DFT results

When HfSeS in P2$_1$/m, No. 11 is calculated with r2SCAN+rVV10, the cell volume per atom is 24.0 Å³/atom.

We ran DFT (PBE) on the yttrium titanium germanide YTiGe in I4/mmm, No. 139 and found that its cell volume per atom is 21.2 Å³/atom. As measured, YTiGe (I4/mmm) has a volume of 20.85 Å³/atom (diffraction).

We ran HSE06 hybrid DFT on the lithium aluminum tin arsenide LiAlSn$_2$As$_4$ in I$\bar{4}$, No. 82 and found that its theoretical min. direct gap is 1.35 eV.

We ran DFT (PBEsol) on intermetallic LaRu$_2$ in P6/mmm, No. 191 and found that its cell volume per atom is 21.9 Å³/atom. Measurements on LaRu2 (Fd-3m) find a volume of 19.49 Å³/atom (diffraction).

We ran r2SCAN+rVV10 on the osmium boride Os$_2$B$_3$ in P6$_3$/mmc, No. 194 and found that its cell volume per atom is 9.5 Å³/atom.

We ran r2SCAN meta-GGA on CdHSI in Pmn21 and found that its electronic dielectric permittivity ε$_{el}$ (r2SCAN meta-GGA) is 5.18.

When the silver platinum oxide AgPt$_3$O$_6$ in Cmmm, No. 65 is calculated with r2SCAN meta-GGA, the ρ is 11.20 g/cm^3 and the Fermi-level density of states is 0.226 per eV per atom.

We ran SevenNet-0 (machine-learned potential) on titanium(III) nitride (remark: without LO-TO splitting) and found that its maximum zone-center phonon frequency (no LO-TO splitting) is 491 cm^-1.

When rock-salt barium monosulfide in Fm$\bar{3}$m, No. 225 is calculated with HSE06@PBE, the theoretical energy gap is 3.01 eV. In the lab, it shows a band gap of 3.81 eV (NaCl type, single crystal, 2 K, indirect, X conduction band to Γ valence band).

We ran PET-OMAD-S (machine-learned potential) on antifluorite Be2B in Fm-3m and found that its cell volume per atom is 7.9 Å³/atom. Experiment gives it a volume of 8.49 Å³/atom (diffraction).

When Fe2Zn in Fd-3m is calculated with r2SCAN meta-GGA, the largest site-resolved magnetic moment is 2.69 Bohr magnetons, the saturation magnetic polarisation J$_s$ is 1.51 T, the absolute spin polarisation at the Fermi level is 49 % and the energy change from FM to the most stable non-FM ordering is 46 meV per magnetic atom.

We ran r2SCAN+U on orthorhombic perovskite CaCoO3 in Pnma and found that its largest site-resolved magnetic moment is 2.27 Bohr magnetons, its saturation magnetic polarisation J$_s$ is 0.00 T, its absolute spin polarisation at the Fermi level is 0.0 % and its energy change from FM to the most stable non-FM ordering is -19 meV per magnetic atom.